DFT results

linear response in r2SCAN run on Zr4SiC3 [P6_3/mmc, No. 194] finished: electron-phonon coupling parameter λ_el-ph = 0.49
linear response in r2SCAN run on V2Mo [P-3m1], spin-orbit: if heavy finished: electron-phonon coupling parameter λ_el-ph = 0.57
linear response in r2SCAN run on NaCl-type lanthanum monoselenide finished: electron-phonon coupling parameter λ_el-ph = 0.46; vs measured: electron–phonon coupling constant 0.42 (by McMillan's formula, quoted in Table S2 with specific-heat data)